Calculated properties

At the r²SCAN+rVV10 level, 2H-lanthanum dibromide shows a shear modulus of 11.9 GPa, a Young's modulus of 30.0 GPa, a Poisson ratio of 0.26, a density of 4.93 g/cm³, a hydrostatic bulk modulus of 19.4 GPa and a universal anisotropy index of 1.2.
According to r2SCAN meta-GGA, Y3Co4Ga4 (I-43m) has a shear modulus of 38.2 GPa, a Young's modulus of 101 GPa, a Poisson ratio of 0.32, a density of 6.74 g/cm³, a hydrostatic bulk modulus of 91.3 GPa and a universal anisotropy index of 0.03.
In experiments on ZnIn2S4 (layered hexagonal), the density is 4.38 g/cm³. According to r²SCAN+rVV10, hexagonal zinc indium sulfide (No. 164) has a shear modulus of 16.4 GPa, a Young's modulus of 43.1 GPa, a Poisson ratio of 0.32, a density of 4.34 g/cm³, a hydrostatic bulk modulus of 33.6 GPa and a universal anisotropy index of 2.9.
According to r2SCAN meta-GGA, AgLa₂N (No. 63) has a shear modulus of 30.9 GPa, a Young's modulus of 81.1 GPa, a Poisson ratio of 0.31, a density of 7.28 g/cm³, a hydrostatic bulk modulus of 71.9 GPa and a universal anisotropy index of 0.17.
At the r2SCAN meta-GGA level, trigonal cesium antimony bromide shows a shear modulus of 7 GPa and a Young's modulus of 17 GPa.
According to r2SCAN meta-GGA, BaCoGe₂Ir (No. 119) has a shear modulus of 43.0 GPa, a Young's modulus of 107 GPa, a Poisson ratio of 0.24, a density of 8.59 g/cm³, a hydrostatic bulk modulus of 64.4 GPa and a universal anisotropy index of 1.1.
Experimentally, Ca3Co2O6 (R-3c) has a bulk modulus of 154 GPa (powder, 295 K, synchrotron XRD in a diamond anvil cell to 32 GPa). According to r²SCAN+U, Ca3Co2O6 (C2/c) has a shear modulus of 74.8 GPa, a Young's modulus of 187 GPa, a Poisson ratio of 0.25, a density of 4.50 g/cm³, a hydrostatic bulk modulus of 124 GPa and a universal anisotropy index of 0.50.
At the r2SCAN meta-GGA level, GaNb₃Si (No. 65) shows a shear modulus of 116 GPa, a Young's modulus of 289 GPa, a Poisson ratio of 0.25, a density of 7.67 g/cm³, a hydrostatic bulk modulus of 190 GPa and a universal anisotropy index of 0.11.
At the r2SCAN meta-GGA level, strontium hafnium sulfide (No. 12) shows a shear modulus of 29.3 GPa, a Young's modulus of 72.9 GPa, a Poisson ratio of 0.24, a density of 4.93 g/cm³, a hydrostatic bulk modulus of 40.5 GPa and a universal anisotropy index of 1.7.
According to r2SCAN meta-GGA, Ce15BiO32 (Im-3m) has a shear modulus of 75 GPa and a Young's modulus of 200 GPa.
At the r2SCAN meta-GGA level, FO₄PSn (No. 85) shows a shear modulus of 64 GPa and a Young's modulus of 154 GPa.
At the r2SCAN meta-GGA level, o-MoPRu shows a shear modulus of 124 GPa, a Young's modulus of 324 GPa, a Poisson ratio of 0.31, a density of 9.36 g/cm³, a hydrostatic bulk modulus of 276 GPa and a universal anisotropy index of 0.29.
At the r2SCAN meta-GGA level, AgAl₂Sc (No. 62) shows a shear modulus of 59.9 GPa, a Young's modulus of 148 GPa, a Poisson ratio of 0.24, a density of 4.79 g/cm³, a hydrostatic bulk modulus of 94.5 GPa and a universal anisotropy index of 0.17.
At the r²SCAN+rVV10 level, MgGa2Te4 (I-42m) shows a shear modulus of 16.6 GPa, a Young's modulus of 42.7 GPa, a Poisson ratio of 0.29, a density of 5.05 g/cm³, a hydrostatic bulk modulus of 33.0 GPa and a universal anisotropy index of 1.5.
According to r²SCAN+U, Ge₂O₇V₂ (No. 15) has a shear modulus of 44 GPa and a Young's modulus of 116 GPa.
According to r2SCAN meta-GGA, Ge₄Pd₃PtSr₂ (No. 115) has a shear modulus of 32.0 GPa, a Young's modulus of 86.3 GPa, a Poisson ratio of 0.35, a density of 8.24 g/cm³, a hydrostatic bulk modulus of 95.2 GPa and a universal anisotropy index of 0.89.